Calculated properties

* K<sub>8</sub>Co<sub>3</sub>O<sub>8</sub> [C2/m, monoclinic]: r2SCAN+U conduction-band effective mass 47.00 m0
* Au2S [Pn-3m]: r2SCAN per-atom electron population of the occupied Au(5d) states 9.6, Au 5d-band center vs. VBM (occupied states) -2.55 eV, per-atom electron population of the occupied S(3p) states 4.6, S 3p-band center vs. VBM (occupied states) -4.05 eV
* Hf4RhZn [P4/mmm], +3% biaxial strain in the (001) plane, other dimensions held: r2SCAN min. optical phonon freq. at Γ (imag. as negative) 54.69 1/cm
* C<sub>10</sub>H<sub>22</sub>N<sub>2</sub>O<sub>4</sub>Zn [C2/c, monoclinic]: r2SCAN+rVV10 formation energy -0.4 eV/atom
* Na<sub>5</sub>CuO<sub>2</sub>Te [P4/mmm, tetragonal], +2.4% [100]/[001] shear strain: PBEsol conduction-band effective mass 0.47 m0
* PdIBr [P2<sub>1</sub>/c, monoclinic]: r2SCAN+rVV10 per-atom electron population of the occupied Pd(4d) states 9.0, Pd 4d-band center vs. VBM (occupied states) -2.14 eV, per-atom electron population of the occupied I(5p) states 5.0, I 5p-band center vs. VBM (occupied states) -2.64 eV, per-atom electron population of the occupied Br(4p) states 5.3, Br 4p-band center vs. VBM (occupied states) -2.78 eV
* Rb<sub>2</sub>MnZr<sub>3</sub>S<sub>8</sub> [R3m, rhombohedral]: r2SCAN+rVV10 shifted to the HSE06 gap calculated absorption edge offset above E<sub>g</sub> 0.25 eV, direct absorption edge (α = 10 μm⁻¹) 2.49 eV, direct optical absorption coefficient α at λ = 589 nm 1.5 per μm, ideal solar conversion efficiency of a 0.5 micron thick PV cell without phonon-assisted absorption 21.1 %
* Co2PtSi4 [R-3m]: r2SCAN atomic volume 13 Å3/atom
* Nb<sub>4</sub>MnRu<sub>3</sub> [P4/mmm, tetragonal]: r2SCAN max. atomic-sphere spin moment m<sub>s</sub> 0.41 μ_B
* SrAl<sub>2</sub>S<sub>4</sub> [Fddd, orthorhombic], Al on the S site, Wyck. 32h, x/a = 0.0, y/b = 0.25, z/c = 0.67, allowed chemical potentials that minimize the defect's E<sub>f</sub>: r2SCAN with HSE06 band edges (remark: further charges may be stable) ΔE<sub>f</sub>(q = -3) with the Fermi energy at the VBM 15.72 eV
* Bi<sub>3</sub>AsTe<sub>6</sub> [R3m, rhombohedral], Bi monovacancy, Wyckoff site 3a, x = 0, y = 0, z = 0.51: HSE06 (1+/3-) level relative to the valence band maximum 0.20 eV, (1+/3-) level's depth below the conduction band minimum 0.44 eV
* AgZrGe<sub>2</sub>O<sub>7</sub> [C2, monoclinic]: r2SCAN shifted to the HSE06 gap principal refractive index at 589 nm (axis inclined 29° to c) 2.19, index of refraction along b at a wavelength of 589 nm 2.80, refractive index at 589 nm for light polarized at 43° to a 2.82
* ScV2 [I4/mmm], (110) surface, 11.2 Å film: PBEsol surface energy σ 2.1 J/m^2
* CaCuTi(PO4)3 [R3c]: HSE06 calculated band gap 2.2 eV
* double perovskite Ca2FeWO6 [P21/c]: r2SCAN+U calcium electric field gradient (V<sub>zz</sub>) -2.12 ×10²¹ V/m², η<sub>Q</sub>(Ca) 0.33, magnitude of e²qQ/h at the Ca site 2.09 MHz, highest NQR transition frequency for Ca 0.443 MHz, iron electric field gradient (V<sub>zz</sub>) 16.9 ×10²¹ V/m², η<sub>Q</sub>(Fe) 0.06
* ordered In<sub>0.75</sub>Ga<sub>0.25</sub>As<sub>0.25</sub>P<sub>0.25</sub>Sb<sub>0.5</sub> [Cm, monoclinic], (001) in-plane biaxial strain of -1.5%, no out-of-plane cell relaxation: PBEsol strain energy 5.178 meV atom⁻¹, average in-plane stress (tensile positive) -1.970 GPa
* Sc<sub>4</sub>Ir<sub>2</sub>Pt [R-3m, rhombohedral]: r2SCAN scandium 3d density of states at the Fermi energy per eV per scandium atom 0.49, iridium 5d density of states at the Fermi energy per eV per iridium atom 0.13, platinum 5d density of states at the Fermi energy per eV per platinum atom 0.052
* NiAs-type NiS: r2SCAN avg. Bader charge (Ni) 0.81 e, avg. Bader charge (S) -0.81 e
* Sc<sub>4</sub>GeTe<sub>4</sub> [I4/m, tetragonal]: r2SCAN atomic volume 27 Å3/atom
* alpha-Sn: BEEF-vdW G<sub>iso</sub> 19.2 GPa, E (polycrystalline average) 48.1 GPa, ν<sub>iso</sub> 0.254, c<sub>11</sub> 50.6 GPa, c<sub>12</sub> 23.6 GPa, c<sub>13</sub> 23.6 GPa [measured: C11 = 69 GPa (inelastic neutron scattering), C12 = 29.3 GPa (inelastic neutron scattering); Sn (body-centred tetragonal, I41/amd): Young's modulus = 55 GPa; Sn (tetragonal, I41/amd): Poisson's ratio = 0.33 (298 K); Sn (β, I41/amd): shear modulus = 18.4 GPa (293 K)]
* Rh2Ga3 [P-3m1]: r2SCAN volume-normalized absorption cross section of a small nanosphere in water (400–700 nm) 22 μm²/μm³, volume-normalized absorption cross section of a small nanosphere in water (700–1350 nm) 8.5 μm²/μm³
* L12 Pt3Zn [Pm-3m]: r2SCAN B<sub>0</sub> 236 GPa
* BiClF<sub>8</sub> [P-1, triclinic]: r2SCAN+rVV10 energy above the hull (EAH) 0.0 meV atom⁻¹, E<sub>coh</sub> per atom 2.60 eV/atom, mass per unit volume 4.56 g/cm³, formation energy E<sub>f</sub> calculated with spin–orbit coupling (SOC) -1.456 eV/atom
* Na4PaNp3N8 [R-3m]: r2SCAN atomic volume 15 Å3/atom